Computed values

formula & symmetry & case & theory & remark & calculated band gap [eV] & measured \\
\hline
monoclinic Mg$_{2}$Ge$_{3}$O$_{8}$ & C2/m, No. 12 & - & HSE06 hybrid DFT & - & 5.32 & - \\
Ag3Au12In & P-6m2 & - & r2SCAN meta-GGA & - & 0.00 & - \\
rhombohedral Sc$_{3}$GaSe$_{3}$S$_{3}$ & R3, No. 146 & - & mBJ & - & 1.55 & - \\
tetragonal Hg$_{2}$SnSiAs$_{4}$ & I$\bar{4}$, No. 82 & - & r2SCAN meta-GGA & - & 0.00 & - \\
hexagonal Ni$_{2}$TiSn & P6$_{3}$/mmc, No. 194 & - & HSE06 hybrid DFT & - & 0.00 & Ni2TiSn (Heusler, Fm-3m): band gap 0 eV (a metal, no gap) \\
cubic Ba$_{26}$TmO$_{26}$N & Fm$\bar{3}$m, No. 225 & - & r²SCAN0 & 4f levels left out & 3.14 & - \\
Ag2Nb3AsS6 & Amm2 & - & r2SCAN meta-GGA & - & 0.00 & - \\
RuC4O4 & Ibam & - & HSE06 hybrid DFT & - & 3.11 & - \\
hexagonal lanthanum fluorocarbonate (La(CO$_{3}$)F) & P$\bar{6}$2m, No. 189 & - & GW (G0W0@r²SCAN) & - & 8.31 & - \\
triclinic Li$_{16}$Tl$_{15}$CuZn$_{16}$S$_{32}$ & P1, No. 1 & - & r²SCANh & - & 2.74 & - \\
NiAu2In & P4/mmm & on the lattice of PdAu2In & PBEsol+SOC & - & 0.00 & - \\
orthorhombic ScSeCl & Pmmn, No. 59 & - & HSE06+D3 & - & 2.38 & - \\
cubic scandium dodecaboride & - & at 6 GPa & SCAN & - & 0.00 & ScB12 (phase not stated) at ambient pressure: band gap 0 eV (a metal, no gap) \\
tetragonal BaCaSi & P4/nmm, No. 129 & - & HSE06 hybrid DFT & - & 0.46 & - \\
Mn2ZrO6 & C2/m & - & HSE06 hybrid DFT & - & 2.45 & - \\
monoclinic C$_{14}$H$_{14}$O$_{2}$S & Pc, No. 7 & - & HSE06 hybrid DFT & - & 4.78 & - \\
monoclinic C$_{4}$H$_{21}$NO$_{6}$ & P2$_{1}$/m, No. 11 & - & HSE06 hybrid DFT & - & 6.13 & - \\
KBaAgVSe4 & I-4 & - & vdW-DF-cx & - & 0.00 & - \\
rhombohedral rubidium hexafluorotantalate (RbTaF$_{6}$) & R$\bar{3}$, No. 148 & - & r2SCAN meta-GGA & - & 7.11 & - \\
rhombohedral Fr$_{2}$HCl (11$\bar{2}$0) surface & R$\bar{3}$m, No. 166 & 14.2 Å film & r2SCAN meta-GGA & - & 2.94 & - \\
tetragonal aluminum monoxycarbide (Al$_{2}$CO) & P$\bar{4}$m2, No. 115 & +2% biaxial strain in the (001) plane, other dimensions held & DFT-LDA & - & 1.13 & - \\
SrCd15Zn8Se16S8 & P1 & - & HSEsol & - & 2.00 & - \\
hexagonal La$_{2}$Ni$_{2}$GeP & P$\bar{6}$m2, No. 187 & - & HISS & - & 0.00 & - \\
cubic BaIn$_{2}$O$_{4}$ & Fd$\bar{3}$m, No. 227 & - & HSE06 hybrid DFT & - & 3.07 & BaIn2O4 (monoclinic, P21/c): band gap 2.8 eV (powder, diffuse reflectance) \\